Calculated properties

In experiments on C14H14I6Sn (Cc), the volume is 16.88 Å³/atom (300 K, diffraction).
Q: What does PET-OMAD-S (machine-learned potential) give for C14H14I6Sn (space group Cc)?
A: The volume is 16.5 Å³/atom.

Q: What does r2SCAN+rVV10 give for Fm-3m Cs2TeCl6(110) on P42/nmc HfO2(100), fit 3?
A: The work of separation is 0.402 J/m², the shortest distance across is 2.65 Å and the interface dipole is 0.120 eV.

Task: estimate the r2SCAN+rVV10 result for InSe (space group C2/m).
Answer: exfoliation energy 22.4 meV/Å², exfoliation energy 135 meV/atom, exfoliation energy without relaxing the layer 28.5 meV/Å² and layer ionisation energy 5.68 eV

Q: What does r²SCAN give for a hole trapped by its own lattice distortion in Y2C3N6 (space group R-3c)?
A: The trapping energy is 0.54 eV, the level above valence band is 1.34 eV, the distortion energy is 0.80 eV and the hopping barrier is 0.27 eV.

Task: estimate the r2SCAN+rVV10 result for Np2LiCs2S6 (space group C2/m).
Answer: effective density of valence states at 300 K 9.9e+19 per cm³, distance to the next valence band of its spin 0.01 eV and distance to the valence top of the other spin 1.02 eV

Q: What does HSE give for Na4Ag4GaAl7O16 (space group P3m1)?
A: The computed band gap is 3.55 eV.

Q: What does PET-MAD-S 1.6 (machine-learned potential) give for CdPb4S5 (space group R-3m)?
A: The shear modulus (Hill average) is 22.83 GPa, the Young's modulus (Hill average) is 60.75 GPa, the elastic constant C11 is 83.38 GPa, the elastic constant C12 is 47.35 GPa, the elastic constant C13 is 47.37 GPa and the elastic constant C33 is 87.55 GPa.

Task: estimate the r2SCAN+rVV10 result for RbF·2H2O (space group Pmc2_1).
Answer: energy above hull 3 meV/atom, cohesive energy 3.64 eV/atom and density 2.36 g/cm³